{"compound": "Rb2PtAs2", "space_group": "No. 63", "system": "temperature: 300", "method": "Boltzmann equation in PET-OMAD, on a structure that the potential relaxed and DFT didn't", "average lattice thermal conductivity at 300 K from the Boltzmann transport equation with a machine-learned potential [W m⁻¹ K⁻¹]": 0.51, "lattice thermal conductivity along the most conductive direction at 300 K from the Boltzmann transport equation with a machine-learned potential [W m⁻¹ K⁻¹]": 0.67, "phonon thermal conductivity κ_ph in the direction where it is lowest, from the Boltzmann equation with an ML potential at 300 K [W m⁻¹ K⁻¹]": 0.40, "anisotropy factor κ_lat(max)/κ_lat(min) at T = 300 K from the BTE with MLIP force constants": 1.67, "κ_L,avg (300 K, isotopically pure, BTE, MLIP) [W m⁻¹ K⁻¹]": 0.51, "mean frequency-normalised phonon linewidth at 300 K from MLIP-based Boltzmann transport [%]": 4.9}
{"compound": "Zr6CoSn2", "space_group": "P-62m", "method": "DFT-r2SCAN", "E_f [eV atom⁻¹]": -0.45}
{"compound": "zinc blende AlP", "system": "uniaxially strained by -1% along [001]", "method": "DFT-PBE", "m_h* (harmonic average over directions) [m0]": 0.348, "strain-induced change in total energy [meV/atom]": 0.572, "axial stress under uniaxial loading (tensile positive) [GPa]": -0.831}
{"compound": "MgRh2Si2", "space_group": "I4/mmm", "method": "DFT-r2SCAN", "volume per atom [Å³/atom]": 15.6}
{"compound": "rock salt CsF", "space_group": "No. 225", "method": "DFT-PBEsol", "Hill shear modulus [GPa]": 10.97, "Young's modulus (Voigt–Reuss–Hill average) [GPa]": 28.86, "elastic tensor component C11 [GPa]": 50.40, "elastic tensor component C12 [GPa]": 13.87, "elastic tensor component C44 [GPa]": 7.70, "Poisson's ratio (Voigt–Reuss–Hill average)": 0.315, "experiment": "shear modulus = 9.61 GPa (NaCl structure, polycrystal, 298 K, Voigt-Reuss-Hill average of single-crystal constants, from single-crystal elastic constants), Young's modulus = 25.41 GPa (NaCl structure, polycrystal, 298 K, Voigt-Reuss-Hill average of single-crystal constants, from single-crystal elastic constants), C11 = 44.06 GPa (NaCl structure, single crystal, 298 K, adiabatic, ultrasonic), C12 = 13.8 GPa (NaCl structure), C44 = 7.03 GPa (NaCl structure), Poisson's ratio = 0.323 (NaCl structure, polycrystal, 298 K, Voigt-Reuss-Hill average of single-crystal constants, from single-crystal elastic constants)"}
{"compound": "AgTiAl2", "space_group": "No. 187", "method": "EAM (force field)", "remark": "doubtful: it relaxed to a cell whose proportions differ from the given one's by over 8%", "lowest zone-center optical phonon frequency (negative if imaginary) [cm⁻¹]": 45.52}
{"compound": "fcc Pd", "system": "at 2 GPa", "method": "DFT-r2SCAN", "DOS near E_F (about ±0.2 eV) [states/eV per atom]": 2.038, "average Fermi velocity [10⁵ m/s]": 2.920, "direction-averaged ω_p [eV]": 7.360, "product of resistivity and electron mean free path, averaged over directions [10⁻¹⁶ Ω m²]": 4.445, "experiment": "Pd (Fm-3m) at ambient pressure: plasma energy = 5.46 eV (Drude fit by eye to infrared optical constants)"}
{"compound": "L12 Zr3Al", "method": "r²SCAN+rVV10", "volume per atom [Å³/atom]": 20.8, "experiment": "volume = 21.18 Å³/atom (diffraction)"}